Calculated properties

Task: estimate the DFT-HSE06 result for orthorhombic CsAgCl2.
Answer: computed direct gap E_g^dir 4.25 eV and computed band gap with SOC 3.77 eV
As measured, it has a band gap of 4.17 eV (powder, UV-vis absorption).

Q: What does DFT-HSE06 give for B20 OsSi?
A: The computed direct gap E_g^dir is 1.19 eV.
In the lab, OsSi (P213) shows a band gap of 0.34 eV (cubic FeSi type, 300 K).

Task: estimate the r2SCANh result for Al2WO6 in P-31m.
Answer: computed direct gap E_g^dir 4.12 eV, crystallographic density D_x 6.68 g cm⁻³ and E_hull (compound itself excluded from the hull) 39 meV per atom

Q: What does DFT-HSE06 give for KLiFeBr4 in I-4?
A: The computed direct gap E_g^dir is 3.73 eV.

Task: estimate the DFT-HSE06 result for In3GaO6 in Ia-3.
Answer: computed direct gap E_g^dir 2.83 eV and computed band gap with SOC 2.75 eV

Task: estimate the r2SCAN+U result for BaFe2O4 in P6_322.
Answer: computed direct gap E_g^dir 3.72 eV

Task: estimate the DFT-HSE06 result for Ba3In2(PO4)4 in P2_1/c.
Answer: computed direct gap E_g^dir 5.89 eV and computed band gap with SOC 5.89 eV

Task: estimate the HLE17 result for rock-salt RbF (on the r2SCAN structure).
Answer: computed direct gap E_g^dir 7.77 eV
As measured, it has a band gap of 10.3 eV.